DFT results

crystal, symmetry, case, method, result, measured
intermetallic ScGa, Cmcm, -, DFT-r2SCAN, distance to the convex hull 0.0 meV per atom; E_coh 4.12 eV atom⁻¹; electronic DOS g(EF) 0.65 per eV per atom; bare linear specific-heat coefficient γb 3.06 mJ/(mol K²); density ρ 4.78 g/cm³, -
intermetallic YTiPt, P-62m, -, PBEsol+DMFT, electronic heat capacity coefficient 6.723 mJ/(mol K²), -
double perovskite bismuth iron chromium oxide (Bi2FeCrO6), -, -, r2SCAN+U, S_vib(50 K) 22 J/(mol K); S_vib(100 K) 65 J/(mol K); S_vib(200 K) 153 J/(mol K); S_vib(298 K) 227 J/(mol K); S_vib(600 K) 382 J/(mol K); S_vib(1000 K) 505 J/(mol K), -
β-Ti2Be17, -, -, DFT-r2SCAN, distance to the convex hull 0.0 meV per atom; E_coh 4.10 eV atom⁻¹; electronic DOS g(EF) 0.17 per eV per atom; bare linear specific-heat coefficient γb 7.8 mJ/(mol K²); density ρ 2.48 g/cm³, Ti2Be17 (phase not stated): density 2.46 g/cm³ (X-ray)
yttrium niobium boride YNbB4, Immm, -, DFT-r2SCAN, distance to the convex hull 67 meV per atom; E_coh 6.61 eV atom⁻¹; electronic DOS g(EF) 0.14 per eV per atom; bare linear specific-heat coefficient γb 1.92 mJ/(mol K²); density ρ 5.97 g/cm³, -
aluminum orthovanadate (AlVO4), Cmcm, -, DFT-PBEsol, one-third of the trace of the high-frequency dielectric tensor 4.142; coefficient of linear expansion at 300 K averaged over the three principal axes 5.733 10⁻⁶/K; Grüneisen constant γ at 300 K 0.712; heat capacity Cp at 300 K 103.20 J/(mol K); entropy at 298.15 K 85.20 J/(mol K); orientationally averaged refractive index in the long-wavelength limit 2.035, -
sodium manganese plutonium sulfide Na3MnPu3S8, R-3m, -, DFT-r2SCAN, distance to the convex hull 34 meV per atom; E_coh 4.33 eV atom⁻¹; electronic DOS g(EF) 0.60 per eV per atom; bare linear specific-heat coefficient γb 21.0 mJ/(mol K²); density ρ 5.16 g/cm³; formation energy with SOC -1.680 eV atom⁻¹, -
intermetallic CoPt3Ni4, Imm2, +1% biaxial strain in the (100) plane, PBEsol+DMFT, electronic heat capacity coefficient 109.36 mJ/(mol K²), -
hexagonal perovskite Ba5Nb4O15, -, -, DFT-r2SCAN, V(300 K) 14.62 Å^3/atom; theoretical density at a temperature of 300 K 6.15 g/cm³; static bulk modulus 121 GPa; 0 K bulk modulus 118 GPa; 300 K bulk modulus 114 GPa; Cp(300 K) 497 J/(mol K), "volume 14.28 Å³/atom (298 K, diffraction)"
intermetallic Nb2Ru, I4/mmm, -, DFT-PBEsol, minimum optical phonon frequency ω_min at the Γ point (imaginary modes negative) 149.6 cm^-1; coefficient of linear expansion at 300 K averaged over the three principal axes 6.539 10⁻⁶/K; Grüneisen constant γ at 300 K 1.843; heat capacity Cp at 300 K 73.26 J/(mol K); entropy at 298.15 K 99.84 J/(mol K), -
intermetallic LaPd2Sn, P6_3/mmc, -, DFT-r2SCAN, distance to the convex hull 28 meV per atom; E_coh 4.72 eV atom⁻¹; electronic DOS g(EF) 0.60 per eV per atom; bare linear specific-heat coefficient γb 5.64 mJ/(mol K²); density ρ 8.78 g/cm³; formation energy with SOC -0.869 eV atom⁻¹, -
Ni2GeS4, Fd-3m, -3% biaxial strain in the (001) plane, PBEsol+DMFT, electronic heat capacity coefficient 23.723 mJ/(mol K²), -
intermetallic La6Ir2PtAu3, C2/m, -, DFT-r2SCAN, distance to the convex hull 29 meV per atom; E_coh 5.41 eV atom⁻¹; electronic DOS g(EF) 0.56 per eV per atom; bare linear specific-heat coefficient γb 16.0 mJ/(mol K²); density ρ 9.84 g/cm³; formation energy with SOC -0.902 eV atom⁻¹, -
intermetallic TiTa3Nb3, P2_1/m, -, DFT-r2SCAN, distance to the convex hull 29 meV per atom; E_coh 6.81 eV atom⁻¹; electronic DOS g(EF) 1.46 per eV per atom; bare linear specific-heat coefficient γb 24.01 mJ/(mol K²); density ρ 11.53 g/cm³; formation energy with SOC 0.021 eV atom⁻¹, -
manganous nitrate (Mn(NO3)2), Pa-3, -, r2SCAN+U, S_vib(50 K) 20.7 J/(mol K); S_vib(100 K) 63.0 J/(mol K); S_vib(200 K) 132.3 J/(mol K); S_vib(298 K) 183.6 J/(mol K); S_vib(600 K) 297.0 J/(mol K); S_vib(1000 K) 397.8 J/(mol K), -
LaAl4, I4/mmm, -, DFT-r2SCAN, distance to the convex hull 5 meV per atom; E_coh 4.04 eV atom⁻¹; electronic DOS g(EF) 0.50 per eV per atom; bare linear specific-heat coefficient γb 5.90 mJ/(mol K²); density ρ 3.86 g/cm³, "density 4.08 g/cm³ (tetragonal, X-ray density)"
molybdenum titanium telluride MoTiTe4, P2/m, -, PBEsol+DMFT, electronic heat capacity coefficient 15.030 mJ/(mol K²), -
barium nickel phosphide BaNi2P2, I4/mmm, at 4.5 GPa, PBEsol+DMFT, electronic heat capacity coefficient 8.670 mJ/(mol K²), -
BaAg2GeS4, I222, -, "r2SCAN+rVV10, harmonic, at constant volume", harmonic heat capacity at 298 K by r2SCAN 184.8 J/(mol K), -
intermetallic Zr6AgBi, Fmmm, -, DFT-r2SCAN, distance to the convex hull 81 meV per atom; E_coh 5.03 eV atom⁻¹; electronic DOS g(EF) 0.98 per eV per atom; bare linear specific-heat coefficient γb 18.48 mJ/(mol K²); density ρ 7.97 g/cm³; formation energy with SOC -0.106 eV atom⁻¹, -
CrPt5, P4/mmm, -, PBEsol+DMFT, electronic heat capacity coefficient 25.758 mJ/(mol K²), -
Y4CoZn3, P4/mmm, -, DFT-r2SCAN, distance to the convex hull 0.0 meV per atom; E_coh 3.53 eV atom⁻¹; electronic DOS g(EF) 0.71 per eV per atom; bare linear specific-heat coefficient γb 13.28 mJ/(mol K²); density ρ 5.79 g/cm³, -
spinel magnesium chromite (MgCr2O4), -, -, r2SCAN+U, CV at 50 K 6.3 J/(mol K); CV at 100 K 30.1 J/(mol K); CV at 200 K 88.2 J/(mol K); CV at 298 K 123.2 J/(mol K); CV at 600 K 158.9 J/(mol K); CV at 1000 K 168.7 J/(mol K), heat capacity 126.8 J/(mol K) (298 K)
nickel ruthenium phosphide NiRuP, F-43m, -, DFT-r2SCAN, distance to the convex hull 0.0 meV per atom; E_coh 5.37 eV atom⁻¹; electronic DOS g(EF) 0.42 per eV per atom; bare linear specific-heat coefficient γb 2.94 mJ/(mol K²); density ρ 8.29 g/cm³, -